Values from experiment

compound & method & volume of the conventional unit cell \\
\hline
LaInPd2 (P63/mmc, Z = 2, 293 K, diffraction) & experiment & 174.7 Å³, or 21.84 Å³ per atom \\